{"compound": "Ba₂Cu₂O₃", "space_group": "C2/m", "method": "DFT (r2SCAN)", "optical permittivity ε_opt": 4.21, "ionic contribution to the dielectric constant": 5.76, "index of refraction (n)": 2.05, "birefringence Δn": 0.033, "electronic zero-frequency reflectivity R(0)": 0.119, "optical polarizability [Å³ per formula unit]": 18.2}
{"compound": "Bi₂CoPd₃O₈", "space_group": "P-1", "method": "r2SCAN+U", "average Bader volume per Bi atom [Å^3]": 17.8, "average Bader volume per Co atom [Å^3]": 7.2, "average Bader volume per Pd atom [Å^3]": 13.9, "average Bader volume per O atom [Å^3]": 10.8}
{"compound": "cubic YbHg(111)/hexagonal Na₃Sb(0001) interface", "method": "r2SCAN+rVV10", "smallest cross-interface atomic separation [Å]": 3.04, "interfacial dipole [eV]": 1.46}
{"compound": "ordered Sn₀.₂Ge₀.₈Se₀.₈Te₀.₂", "space_group": "R3m", "system": "-1.5% (0001) biaxial strain", "method": "DFT (r2SCAN)", "lowest zone-center optical phonon frequency (negative if imaginary) [cm-1]": 31.56}
{"compound": "Ba₂NiRhO₆", "space_group": "Fm-3m", "method": "r2SCAN+U", "distance to the convex hull [meV per atom]": 19, "ρ_calc [g/cc]": 6.84}
{"compound": "Sr₂(O₂)F₂ (11-1) surface", "space_group": "C2/m", "system": "terminated by F over O, from the bulk band edges", "method": "hybrid DFT (HSE06)", "surface electron affinity [eV]": 0.5}
{"compound": "BaBiO₂I", "space_group": "Cmcm", "method": "DFT (r2SCAN)", "B/G": 1.90, "longitudinal sound velocity v_L [km/s]": 3.10, "transverse elastic wave velocity v_t [km/s]": 1.73, "average elastic wave velocity v_m [km/s]": 1.92, "Debye temperature T_D [K]": 194, "κ_L,min [W m-1 K-1]": 0.42}
{"compound": "Zn3Mo2O9", "space_group": "Cmcm", "system": "no spin", "method": "DFT (r2SCAN)", "ρ_calc [g/cc]": 4.25, "atomisation energy per atom [eV per atom]": 4.87}
{"compound": "Na₂Ba₂B₁₀O₁₇(OH)₂", "space_group": "C2", "method": "DFT (r2SCAN)", "constant-volume specific heat capacity at 298 K [J/g·K]": 0.637}
{"compound": "TlPSeS₂", "space_group": "Immm", "method": "r2SCAN+rVV10", "principal EFG component V_zz at the Tl site [×10²¹ V/m²]": -3.65, "asymmetry parameter of the electric field gradient at Tl": 0.36, "principal EFG component V_zz at the P site [×10²¹ V/m²]": -3.83, "asymmetry parameter of the electric field gradient at P": 0.59, "principal EFG component V_zz at the Se site [×10²¹ V/m²]": -45.7, "asymmetry parameter of the electric field gradient at Se": 0.55}
{"compound": "BaTeO₃", "space_group": "P2₁/m", "method": "DFT (r2SCAN)", "remark": "without LO-TO splitting", "ω_max(Γ) [cm-1]": 748, "measured": "highest zone-centre phonon 750 cm⁻¹ (infrared absorption)"}
{"compound": "Sr₂Bi₂HfTa₂O₁₂", "space_group": "Pc", "method": "hybrid DFT (HSE06)", "calculated energy gap [eV]": 3.7}
{"compound": "CaInGe", "space_group": "C2/m", "method": "DFT (r2SCAN)", "principal EFG component V_zz at the Ca site [×10²¹ V/m²]": 0.84, "asymmetry parameter of the electric field gradient at Ca": 0.50, "Ca quadrupolar coupling constant C_Q (absolute value) [MHz]": 0.826, "highest nuclear quadrupole resonance frequency of calcium [MHz]": 0.172, "principal EFG component V_zz at the In site [×10²¹ V/m²]": 5.18, "asymmetry parameter of the electric field gradient at In": 0.83}
{"compound": "Ba2AgBi", "space_group": "Fm-3m", "method": "r2SCAN + spin-orbit coupling", "remark": "The undoped crystal's own electrons and holes change the coefficient by 10 μV/K or more up to 10¹⁸ per cm³ at 300 K, up to 10¹⁹ at 600 K and up to 10²⁰ at 900 K, and the second set's often at heavier doping and lower temperature too. Those values, of which some even have their sign reversed, hang on the gap, and on giving electrons and holes the same relaxation time. r2SCAN usually makes a gap too narrow. HSE06 gives these bands a gap of 0.23 eV", "thermoelectric power of the undoped crystal at room temperature with density-of-states scattering [μV/K]": -113, "thermoelectric power of the undoped crystal at 600 K with density-of-states scattering [μV/K]": -69, "thermoelectric power of the undoped crystal at 900 K with density-of-states scattering [μV/K]": -50}
{"compound": "C₁₂H₈AgF₆N₆P", "space_group": "P-1", "method": "r2SCAN+rVV10", "elastic modulus c44 [GPa]": 9.2, "elastic modulus c55 [GPa]": 8.8, "elastic modulus c66 [GPa]": 20.7, "elastic modulus c14 [GPa]": -2.6, "elastic modulus c15 [GPa]": -7.9, "elastic modulus c16 [GPa]": 3.2}
{"compound": "Hf4Zr3C7", "space_group": "R3m", "system": "neutral C vacancy (site 1 of 7), 42-atom cell", "method": "hybrid DFT (HSE06)", "D(E) averaged from about 0.4 eV below to about 0.4 eV above E_F [states/eV per atom]": 0.105}
{"compound": "B2 ScIr", "space_group": "Pm-3m", "system": "holes", "method": "r2SCAN + spin-orbit coupling", "remark": "The undoped crystal's own electrons and holes change the coefficient by 10 μV/K or more up to 10²⁰ per cm³ at 300 K, up to 10²¹ at 600 K and up to 10²¹ at 900 K, and the second set's often at heavier doping and lower temperature too. Those values, of which some even have their sign reversed, hang on the overlap, and on giving electrons and holes the same relaxation time. HSE06 gives these bands no gap", "maximum PF/τ at room temperature [×10¹⁰ W/(m K² s)]": 2.1, "maximum PF/τ at 600 K [×10¹⁰ W/(m K² s)]": 10, "maximum PF/τ at 900 K [×10¹⁰ W/(m K² s)]": 13}
{"compound": "CsNiMnCl₆", "space_group": "C2", "method": "hybrid DFT (HSE06)", "highest Mn on-site moment magnitude within atom-centered spheres [μB]": 3.76, "highest Ni on-site moment magnitude within atom-centered spheres [μB]": 1.69}
{"compound": "Ba₂NiNpS₅", "space_group": "Cmc2₁", "method": "r2SCAN+rVV10", "number of 5p electrons per barium atom in filled states": 6.0, "occupied Ba 5p band center relative to the valence band maximum [eV]": -12.30, "number of 3d electrons per nickel atom in filled states": 8.4, "occupied Ni 3d band center relative to the valence band maximum [eV]": -2.66, "number of 6d electrons per neptunium atom in filled states": 2.4, "number of 5f electrons per neptunium atom in filled states": 3.9}
{"compound": "HfSnO4", "space_group": "P2/c", "system": "ion: Cu, by: interstitial, directions: 1", "method": "r2SCAN (on a learned potential's structures, which DFT didn't relax again where its forces were small, with any size correction from that potential's own relaxations)", "lowest energy barrier for long-range migration of interstitial Cu [eV]": 0.299}
{"compound": "La₂Rh₃Sn", "space_group": "R-3m", "method": "DFT (r2SCAN)", "mean atomic volume [A^3/atom]": 20}
{"compound": "Cs3AlSb2", "space_group": "Ibam", "method": "r2SCAN+rVV10", "number of 5p electrons per cesium atom in filled states": 6.0, "occupied Cs 5p band center relative to the valence band maximum [eV]": -9.86, "number of 3p electrons per aluminum atom in filled states": 2.0, "number of 5s electrons per antimony atom in filled states": 1.6, "occupied Sb 5s band center relative to the valence band maximum [eV]": -8.21, "number of 5p electrons per antimony atom in filled states": 4.3}
{"compound": "HfS₃", "space_group": "P2₁/m", "system": "+2% strain applied along the [100] axis", "method": "HSE06+D3", "calculated direct band gap [eV]": 1.954, "strain energy [meV per atom]": 2.459, "uniaxial normal stress (compression negative) [GPa]": 1.987, "measured": "HfS3 (monoclinic ZrSe3-type, P21/m): smallest direct gap 2.3 eV (nanostructure, UV-vis-NIR absorption)"}
{"compound": "Sr₃ScAs₃", "space_group": "Pnma", "method": "r2SCAN+rVV10 shifted to the HSE06 gap", "n_∞": 2.78, "optical permittivity ε_opt": 7.70, "real part of the complex refractive index at 589 nm": 3.53, "Δn (long-wavelength limit)": 0.079, "double refraction for 589 nm light": 0.230, "photon energy hν at the 1 per micron onset of direct absorption [eV]": 2.02}
{"compound": "MnV₂SbO₈", "space_group": "Cmmm", "method": "r2SCAN+U shifted to the HSE06 gap", "refractive index at 589 nm for light polarized along a": 2.84, "refractive index n_b at 589 nm": 5.74, "refractive index n_c at 589 nm": 2.97}
{"compound": "CoSF", "space_group": "P2/m", "system": "600 K", "method": "DFT (r2SCAN)", "κ_L ∥ a (within one 100 nm grain) [W m-1 K-1]": 2.8, "κ_L along b in a single 100 nm grain [W m-1 K-1]": 5.2, "lattice contribution to the thermal conductivity along c within one grain of size 100 nm [W m-1 K-1]": 1.9}
{"compound": "quartz-type GeO₂", "system": "600 K", "method": "DFT (r2SCAN)", "third- to second-order force ratio F_3/F_2 in percent at classical thermal displacements": 21, "four-phonon scattering as a percentage of all scattering of heat-carrying phonons": 36, "wave-like tunneling share of κ_L in percent": 15}
{"compound": "Cr5Mn4FeH10", "space_group": "P4/m", "method": "DFT (r2SCAN)", "bulk modulus B_0 [GPa]": 142}
{"compound": "RbAg₂SbCl₆", "space_group": "R3", "method": "r2SCAN+rVV10 shifted to the HSE06 gap", "photon energy hν at the 1 per micron onset of direct absorption [eV]": 4.07, "calculated absorption onset relative to the band gap [eV]": 0.14, "photon energy hν at the 10 per micron onset of direct absorption [eV]": 4.36, "optical absorption coefficient for vertical transitions at a wavelength of 589 nm [per μm]": 0.00, "ideal solar conversion efficiency of a 0.5 micron thick PV cell without phonon-assisted absorption [%]": 0.0}
{"compound": "ordered SnSe₁.₅S₀.₅", "space_group": "P-1", "system": "electrons", "method": "HSE06 + spin-orbit coupling", "Seebeck coefficient α for a doping density of 1e+18/cm³ at 600 K [μV/K]": -554, "Seebeck coefficient α for a doping density of 1e+19/cm³ at 600 K [μV/K]": -357, "Seebeck coefficient α for a doping density of 1e+20/cm³ at 600 K [μV/K]": -172, "Seebeck coefficient α for a doping density of 1e+21/cm³ at 600 K [μV/K]": -45}
{"compound": "MgTiRh", "space_group": "P4/nmm", "method": "DFT (r2SCAN)", "temperature coefficient of resistivity at room temperature [% per K]": 0.39, "resistivity ρ at T = 77 K [μΩ·cm]": 2.9, "8 nm wire resistivity at room temperature along the best of three axes [μΩ·cm]": 35, "current-weighted carrier mean free path ℓ (300 K) [nm]": 8.2, "Drude momentum relaxation time at room temperature [fs]": 17, "electron thermal conductivity k_e at room temperature (WF law) [W m-1 K-1]": 28}
{"compound": "ZrTiPd2Si4", "space_group": "P4mm", "method": "hybrid DFT (HSE06)", "calculated energy gap [eV]": 0.0}